First-principles data

K2CoCl6 (space group I4/mmm, No. 139); r2SCAN+U+rVV10; atomic volume: 24 Å^3/atom
LaPaPd2Si6 (space group P4mm, No. 99); DFT (r2SCAN); atomic volume: 18 Å^3/atom
LaYRu6B4 (space group P6/mmm); DFT (PBEsol); atomic volume: 13 Å^3/atom
K2Pt (space group Fm-3m, No. 225); DFT (PBEsol) (remark: doubtful); atomic volume: 35 Å^3/atom
BaMg2Sb2 (space group P-3m1, No. 164), under 1.5 GPa; PET-OMat-S (machine-learned potential); atomic volume: 32 Å^3/atom [experimental value: BaMg2Sb2 (P-3m1) at ambient pressure: volume 31.92 Å³/atom (diffraction)]
SrCaSi2N4 (space group P21); DFT (r2SCAN); atomic volume: 13 Å^3/atom
ordered Ga0.5Al0.5P (space group P-4m2, No. 115); optB88-vdW; atomic volume: 21 Å^3/atom
BaSb2S4 (space group P21, No. 4); r2SCAN+rVV10; atomic volume: 28 Å^3/atom [experimental value: BaSb2S4 (P21/c): volume 26.58 Å³/atom (diffraction)]